DFT results

Calculations on Ta3PtN [Pm-3m, cubic] with BEEF-vdW yield an isotropic Poisson ratio (VRH) of 0.340, a v_L (polycrystal) of 4.752 km s⁻¹, a polycrystalline shear wave velocity of 2.339 km s⁻¹ and a Debye characteristic temperature from elastic data of 316.3 K.

Calculations on HfZr3CN3 [Pm-3m, cubic] with DFT-LDA yield an isotropic Poisson ratio (VRH) of 0.239, a v_L (polycrystal) of 7.603 km s⁻¹, a polycrystalline shear wave velocity of 4.455 km s⁻¹ and a Debye characteristic temperature from elastic data of 647.4 K.

With DFT (PBEsol), we obtain for B2 RuAl [Pm-3m] an isotropic Poisson ratio (VRH) of 0.279, a v_L (polycrystal) of 6.807 km s⁻¹, a polycrystalline shear wave velocity of 3.771 km s⁻¹ and a Debye characteristic temperature from elastic data of 529.5 K. Experimentally, it has a Poisson's ratio of 0.28 (polycrystal, experimental column of Table 8).

With DFT (PBEsol), we obtain for Hf4BP3 [Pm-3m] an isotropic Poisson ratio (VRH) of 0.255, a v_L (polycrystal) of 5.341 km s⁻¹, a polycrystalline shear wave velocity of 3.064 km s⁻¹ and a Debye characteristic temperature from elastic data of 397.8 K.

Calculations on Li2MoSe4 [Fd-3m] with DFT (PBEsol) yield an isotropic Poisson ratio (VRH) of 0.310, a v_L (polycrystal) of 3.351 km s⁻¹, a polycrystalline shear wave velocity of 1.759 km s⁻¹, a Debye characteristic temperature from elastic data of 207.6 K and a hole effective mass (harmonic mean over directions) of 0.326 m_e.